First-principles data

- Ca3UPu2N6 (space group C2/m): r²SCAN energy above the convex hull 11 meV atom⁻¹, cohesive energy per atom 5.44 eV/atom, total DOS at the Fermi energy 0.26 per eV per atom, bare electronic specific heat coefficient γ 7.2 mJ/(mol K²), density 8.47 g/cc, SOC-corrected formation energy -1.559 eV/atom
- Sr2Pd6In (space group C2/m): r²SCAN energy above the convex hull 61 meV atom⁻¹, cohesive energy per atom 3.97 eV/atom, total DOS at the Fermi energy 0.32 per eV per atom, bare electronic specific heat coefficient γ 6.84 mJ/(mol K²), density 8.48 g/cc
- Ti2CoGe2 (space group C2/m): r²SCAN energy above the convex hull 72 meV atom⁻¹, cohesive energy per atom 4.91 eV/atom, total DOS at the Fermi energy 0.67 per eV per atom, bare electronic specific heat coefficient γ 7.90 mJ/(mol K²), density 6.79 g/cc
- Sr2CoPtN (space group P4/mmm): r²SCAN energy above the convex hull 52 meV atom⁻¹, cohesive energy per atom 4.42 eV/atom, total DOS at the Fermi energy 0.03 per eV per atom, bare electronic specific heat coefficient γ 0.40 mJ/(mol K²), density 7.28 g/cc, SOC-corrected formation energy -0.633 eV/atom
- Y3Mg7Ru (space group P63/mmc): r²SCAN energy above the convex hull 0.0 meV atom⁻¹, cohesive energy per atom 2.95 eV/atom, total DOS at the Fermi energy 0.55 per eV per atom, bare electronic specific heat coefficient γ 14.2 mJ/(mol K²), density 3.27 g/cc
- NiPd4Au3 (space group I4/mmm): r²SCAN energy above the convex hull 38 meV atom⁻¹, cohesive energy per atom 3.96 eV/atom, total DOS at the Fermi energy 0.60 per eV per atom, bare electronic specific heat coefficient γ 11.20 mJ/(mol K²), density 14.41 g/cc, SOC-corrected formation energy -0.058 eV/atom
- K3CaF6 (space group P21/c): r²SCAN energy above the convex hull 93 meV atom⁻¹, cohesive energy per atom 3.96 eV/atom, total DOS at the Fermi energy 1.03 per eV per atom, bare electronic specific heat coefficient γ 24.3 mJ/(mol K²), density 2.44 g/cc
- Sc3Co2Si2 (space group Pbcm): r²SCAN energy above the convex hull 42 meV atom⁻¹, cohesive energy per atom 5.07 eV/atom, total DOS at the Fermi energy 0.66 per eV per atom, bare electronic specific heat coefficient γ 10.92 mJ/(mol K²), density 4.56 g/cc
- SrFeRhSi2 (space group I-4m2): r²SCAN energy above the convex hull 70 meV atom⁻¹, cohesive energy per atom 4.85 eV/atom, total DOS at the Fermi energy 0.39 per eV per atom, bare electronic specific heat coefficient γ 4.55 mJ/(mol K²), density 5.69 g/cc
- CsBaFe2Cl8 (space group C2/m): r²SCAN+U+rVV10 energy above the convex hull 114 meV atom⁻¹, total DOS at the Fermi energy 0.73 per eV per atom, bare electronic specific heat coefficient γ 20.8 mJ/(mol K²), density 2.94 g/cc
- Hf5FeCo4 (space group P4/mmm): r²SCAN energy above the convex hull 11 meV atom⁻¹, cohesive energy per atom 5.90 eV/atom, total DOS at the Fermi energy 0.41 per eV per atom, bare electronic specific heat coefficient γ 9.8 mJ/(mol K²), density 12.41 g/cc, SOC-corrected formation energy -0.369 eV/atom
- ErPdGa2 (space group Cmcm): r²SCAN energy above the convex hull 0.0 meV atom⁻¹, total DOS at the Fermi energy 0.36 per eV per atom, bare electronic specific heat coefficient γ 3.40 mJ/(mol K²), density 9.57 g/cc
- Mg2Pd3Sn (space group Cmmm): r²SCAN energy above the convex hull 34 meV atom⁻¹, cohesive energy per atom 3.82 eV/atom, total DOS at the Fermi energy 0.34 per eV per atom, bare electronic specific heat coefficient γ 4.74 mJ/(mol K²), density 8.17 g/cc, SOC-corrected formation energy -0.655 eV/atom
- Sc3MgPd4 (space group I4/mmm): r²SCAN energy above the convex hull 1 meV atom⁻¹, cohesive energy per atom 4.64 eV/atom, total DOS at the Fermi energy 0.55 per eV per atom, bare electronic specific heat coefficient γ 10.32 mJ/(mol K²), density 6.99 g/cc
- LiLaSn2 (space group Cmcm): r²SCAN energy above the convex hull 0.0 meV atom⁻¹, cohesive energy per atom 3.72 eV/atom, total DOS at the Fermi energy 0.26 per eV per atom, bare electronic specific heat coefficient γ 2.40 mJ/(mol K²), density 6.29 g/cc, SOC-corrected formation energy -0.718 eV/atom
- AuInAs2 (space group P2/m): r²SCAN energy above the convex hull 132 meV atom⁻¹, cohesive energy per atom 2.97 eV/atom, total DOS at the Fermi energy 0.38 per eV per atom, bare electronic specific heat coefficient γ 3.56 mJ/(mol K²), density 8.55 g/cc, SOC-corrected formation energy -0.092 eV/atom
- ScPd2Al (space group P4/mmm): r²SCAN energy above the convex hull 77 meV atom⁻¹, cohesive energy per atom 4.84 eV/atom, total DOS at the Fermi energy 0.48 per eV per atom, bare electronic specific heat coefficient γ 4.48 mJ/(mol K²), density 7.37 g/cc
- YFeSi2 (space group P21/m): r²SCAN energy above the convex hull 0.0 meV atom⁻¹, cohesive energy per atom 5.16 eV/atom, total DOS at the Fermi energy 0.35 per eV per atom, bare electronic specific heat coefficient γ 3.36 mJ/(mol K²), density 5.12 g/cc
- BaCa2Al (space group P4/mmm): r²SCAN energy above the convex hull 85 meV atom⁻¹, cohesive energy per atom 2.52 eV/atom, total DOS at the Fermi energy 0.67 per eV per atom, bare electronic specific heat coefficient γ 6.36 mJ/(mol K²), density 2.63 g/cc
- Sc2AsTe (space group R3m): r²SCAN energy above the convex hull 82 meV atom⁻¹, cohesive energy per atom 4.76 eV/atom, total DOS at the Fermi energy 0.58 per eV per atom, bare electronic specific heat coefficient γ 5.48 mJ/(mol K²), density 5.28 g/cc, SOC-corrected formation energy -1.462 eV/atom
- LaNiAl (space group P21/c): r²SCAN energy above the convex hull 0.0 meV atom⁻¹, cohesive energy per atom 4.59 eV/atom, total DOS at the Fermi energy 0.38 per eV per atom, bare electronic specific heat coefficient γ 2.70 mJ/(mol K²), density 5.85 g/cc [measured: LaNiAl (phase not stated): Sommerfeld coefficient = 1.899 mJ/(mol K²) (heat capacity)]
- BaMgAgAl (space group R3m): r²SCAN energy above the convex hull 71 meV atom⁻¹, cohesive energy per atom 2.73 eV/atom, total DOS at the Fermi energy 0.59 per eV per atom, bare electronic specific heat coefficient γ 5.52 mJ/(mol K²), density 4.16 g/cc
- CaRuPdSi2 (space group I-4m2): r²SCAN energy above the convex hull 0.0 meV atom⁻¹, cohesive energy per atom 5.18 eV/atom, total DOS at the Fermi energy 0.30 per eV per atom, bare electronic specific heat coefficient γ 3.60 mJ/(mol K²), density 5.97 g/cc
- Rh2TiIn (space group Fm-3m): r²SCAN energy above the convex hull 31 meV atom⁻¹, cohesive energy per atom 5.23 eV/atom, total DOS at the Fermi energy 0.84 per eV per atom, bare electronic specific heat coefficient γ 7.96 mJ/(mol K²), density 9.86 g/cc
- Sc6GaAs2Se3 (space group C2/m): r²SCAN energy above the convex hull 34 meV atom⁻¹, cohesive energy per atom 4.94 eV/atom, total DOS at the Fermi energy 0.29 per eV per atom, bare electronic specific heat coefficient γ 8.3 mJ/(mol K²), density 4.87 g/cc
- K2Mg5Pb3 (space group I4/mmm): r²SCAN energy above the convex hull 0.0 meV atom⁻¹, cohesive energy per atom 2.10 eV/atom, total DOS at the Fermi energy 0.34 per eV per atom, bare electronic specific heat coefficient γ 8.0 mJ/(mol K²), density 4.57 g/cc, SOC-corrected formation energy -0.251 eV/atom
- CaBePu2N4 (space group Cmcm): r²SCAN energy above the convex hull 40 meV atom⁻¹, cohesive energy per atom 5.29 eV/atom, total DOS at the Fermi energy 0.14 per eV per atom, bare electronic specific heat coefficient γ 2.64 mJ/(mol K²), density 9.08 g/cc, SOC-corrected formation energy -1.389 eV/atom
- Ba4AgZn3 (space group Pmm2): r²SCAN energy above the convex hull 21 meV atom⁻¹, cohesive energy per atom 2.12 eV/atom, total DOS at the Fermi energy 0.94 per eV per atom, bare electronic specific heat coefficient γ 17.68 mJ/(mol K²), density 4.99 g/cc
- Y5Fe2Au (space group I4/mcm): r²SCAN energy above the convex hull 85 meV atom⁻¹, cohesive energy per atom 4.36 eV/atom, total DOS at the Fermi energy 0.76 per eV per atom, bare electronic specific heat coefficient γ 14.32 mJ/(mol K²), density 6.32 g/cc, SOC-corrected formation energy -0.200 eV/atom
- Heusler Co2MnGa: r²SCAN energy above the convex hull 0.0 meV atom⁻¹, cohesive energy per atom 4.10 eV/atom, total DOS at the Fermi energy 0.60 per eV per atom, bare electronic specific heat coefficient γ 5.60 mJ/(mol K²), density 8.80 g/cc [measured: Sommerfeld coefficient = 12.2 mJ/(mol K²) (below 20 K, from the heat capacity, on a single crystal)]
- IrGa2 (space group Cmcm): r²SCAN energy above the convex hull 0.0 meV atom⁻¹, cohesive energy per atom 4.77 eV/atom, total DOS at the Fermi energy 0.17 per eV per atom, bare electronic specific heat coefficient γ 1.20 mJ/(mol K²), density 12 g/cc, SOC-corrected formation energy -0.484 eV/atom
- NbRuPdPt (space group Pmmm): r²SCAN energy above the convex hull 59 meV atom⁻¹, cohesive energy per atom 6.07 eV/atom, total DOS at the Fermi energy 0.73 per eV per atom, bare electronic specific heat coefficient γ 6.84 mJ/(mol K²), density 13.67 g/cc, SOC-corrected formation energy -0.441 eV/atom